Simulation summary

Formula  Symmetry  System  Method  Remark  Result  experiment
BaAsSe3  P21/c  S on Se's site, site 4e at 0.13 0.19 0.95, in the growth that favours it most  r2SCAN+rVV10 with HSE06 band edges  further charges may be stable  defect formation energy at the valence band maximum (q = 0) 0.00 eV  -
La2ZrPt3Ge4  P-4m2  -  r²SCAN  -  11 component of the elastic stiffness tensor in Voigt notation 181 GPa; 12 component of the elastic stiffness tensor in Voigt notation 92.3 GPa; 13 component of the elastic stiffness tensor in Voigt notation 97.6 GPa; 33 component of the elastic stiffness tensor in Voigt notation 176 GPa; 44 component of the elastic stiffness tensor in Voigt notation 40.1 GPa; 66 component of the elastic stiffness tensor in Voigt notation 38.1 GPa  -
rock-salt yttrium monophosphide  -  -  r²SCAN  -  unscreened plasma energy ħω_pl 1.7 eV; Fermi-surface rms of the electron group velocity 0.59 ×10⁶ m/s; sum of the spin-up and spin-down DOS at the Fermi energy 0.07 per eV per atom; electron–phonon mass-enhancement parameter λ 0.10; electron-phonon coupling parameter for transport 0.10; phonon energy at 50% of the integrated transport EPC strength λtr 30 meV  -
Fd-3m TiW(110) [bcc (110)] on F-43m BP(110)  -  -  r2SCAN+rVV10 with HSE06 band edges  this method failed a lab check: a barrier's change between two metals on one substrate  n-type SBH 0.96 eV; p-type SBH 0.99 eV  -
Pt3PdCo4  P4mm, no. 99  spins ferromagnetic  LDA  -  calculated band gap 0.00 eV  -
Rh3InSnS2  R-3m, no. 166  -  r²SCAN  -  total DOS at the Fermi energy calculated with SOC 0.18 per eV per atom  -
P42/m PdS(101) on Pm-3m LaAlO3(110)  -  -  r2SCAN+rVV10 with HSE06 band edges  -  band offset VBM(PdS) − VBM(LaAlO3) 2.26 eV; band offset CBM(PdS) − CBM(LaAlO3) -1.73 eV  -
AgCuZnSiTe4  I-4, no. 82  Sr substitutional on Ag, in the growth that favours it most  r2SCAN+rVV10 with HSE06 band edges  -  defect formation energy at the valence band maximum (q = +1) 1.91 eV; defect formation energy at the valence band maximum (q = 0) 2.88 eV; defect formation energy at the valence band maximum (q = -1) 4.13 eV  -
Cu6Zn2Al  C2/m  -  r²SCAN  -  hyperbolic spectral bandwidth Δ(ħω) 0.00 eV; mean interband ε″ (800–2500 nm) 18  -
CoC4N2H4Br2  Cmmm, no. 65  -  rVV10  -  mass per unit volume 3.154 g/cc; nearest-neighbor distance averaged over all atoms 1.423 Å; a 6.719 Å; b 12.40 Å; unit-cell parameter c 3.777 Å; Br-site bond length averaged over the 2 nearest neighbours 2.592 Å  -
Zr2CoAg  P4/mmm  -  r²SCAN  -  avg. Bader charge (Zr) 1.25 e; avg. Bader charge (Co) -1.38 e; avg. Bader charge (Ag) -1.11 e  -
Mo3Co3Ru2  Pmm2, no. 25  -  MN15-L  -  DOS spin polarization near EF -45.18 %; largest single-site spin moment (m_max) 2.183 Bohr magnetons  -
Mg5VO6  C2/m, no. 12  -  r2SCAN+U  -  magnetization M 0.00 Bohr magnetons per atom  -
pilsenite (Bi4Te3)  R-3m, no. 166  -  r2SCAN+rVV10  metallic, and in good metals electrons carry most of the heat  K/G 1.66; longitudinal sound velocity vL 2.81 km/s; shear wave velocity 1.62 km/s; Debye velocity 1.80 km/s; Debye temp. 165 K; κ_min 0.32 W/mK  -
Th2Tl  I4/mcm  -  r²SCAN  -  electron–phonon mass-enhancement parameter λ 0.44; proportion of the total e-ph coupling strength λ carried by the three lowest-lying branches 36 %; superconducting transition temperature 0.25 K; superconducting critical temperature Tc (anisotropic calculation) 0.27 K; McMillan Tc 0.28 K; Tc (Allen-Dynes) 0.28 K  -
ErPO4  I41/amd  S on O's site  r2SCAN with HSE06 band edges  further charges may be stable; 4f levels left out  charge-state transition level (+4/+2) referenced to the VBM 0.01 eV; charge-state transition level (+4/+2) under the CBM 8.08 eV  -
copper(I) phosphate  P-43m, no. 215  -  HSE06 + SOC  -  undoped electrical conductivity over relaxation time at 600 K 0.00013 ×10¹⁸ per Ω m s; undoped electrical conductivity over relaxation time at 900 K 0.0097 ×10¹⁸ per Ω m s  -
Co2PdSn4  R-3m, no. 166  -  r²SCAN  -  softest optical mode frequency at q = 0 (negative if unstable) 91.40 cm-1  -
Co17Ni12  I-43m, no. 217  -  r²SCAN  -  local magnetic moment on Ni 0.78 Bohr magnetons  -
Sc3Ir2In3  P-62m, no. 189  neutral Sc on the Ir site, 24-atom cell, from the pure elements  MS-PBEl  doubtful: it includes the strain energy of another functional's geometry  E_f 2.13 eV  -
LaPt6Ge3Si  P-6m2, no. 187  Al substitutional on Pt (11-fold site), 1 in 18  PBEsol  -  density of states within about 0.4 eV of the Fermi energy 0.409 states/eV per atom  -
Ba2Pd6GeAs  R-3m, no. 166  -  r²SCAN  -  calculated band gap 0.00 eV  -
C4H14CoN2O6P2  C2/c, no. 15  -  r2SCAN+rVV10  -  G-modulus 6.4 GPa; E 17.6 GPa; Poisson's ratio σ 0.37; mass per unit volume 1.92 g/cc; bulk modulus 21.0 GPa; universal anisotropy index A^U 6.1  -
Ba2Sn  Pnma, no. 62  vacancy on the Ba sublattice, site 4c at 0.02 0.25 0.18  r2SCAN with HSE06 band edges  -  charge-state transition level (0/-1) referenced to the VBM 0.01 eV; charge-state transition level (0/-1) under the CBM 0.36 eV; charge-state transition level (-1/-2) referenced to the VBM 0.03 eV; charge-state transition level (-1/-2) under the CBM 0.34 eV  -
VCrB3  Cmcm, no. 63  -  r²SCAN  -  magnitude of CQ(Cr) 3.19 MHz; highest ν_NQR(Cr) 1.66 MHz  -
MnFe6Si (201) surface  Pm-3, no. 200  -  r²SCAN  -  γ_surf 2.13 J m⁻²  -
C4H8Li2O8 (1-11) surface  P-1, no. 2  H (out of C2H3) termination above HO, HO, O, C2H2 (out of C2H3) and H  r2SCAN+rVV10  -  outward displacement of the outermost H atoms relative to the slab centre -0.64 Å  -
K2InGaF6  R-3  -  r²SCAN  -  energy above hull (E_hull) 66 meV/atom; cohesive energy (E_coh) 3.99 eV atom⁻¹; mass per unit volume 3.71 g/cc  -
SrMg2Cu2Sn2  R-3m, no. 166  -  r²SCAN  -  color coordinate L* 74; CIELAB a* 2; colour coordinate b* -2; C* (CIELAB color) 3  -
Sr2Bi2O7  Imma, no. 74  interstitial Bi  r2SCAN with HSE06 band edges  further charges may be stable  zero-phonon line (ZPL) for electron capture at q = +5 0.84 eV; Franck–Condon shift for electron capture at charge +5 0.29 eV; mean phonon energy ħω for electron capture at q = +5 57 meV; Huang–Rhys factor S (lower bound, electron capture, q = +5) 5.1; classical electron capture barrier ΔEb (initial charge +5) 0.26 eV; emission peak energy for radiative electron capture in charge state +5 0.55 eV  -
Sm(OH)2Cl  Pnma, no. 62  -  r²SCAN  -  volume per atom 12.4 A^3/atom  volume 12.42 Å³/atom (296 K, diffraction)
Li4Fe2WTeO12  P1, no. 1  -  r2SCAN+U  -  effective mass of electrons 2.40 m_0  -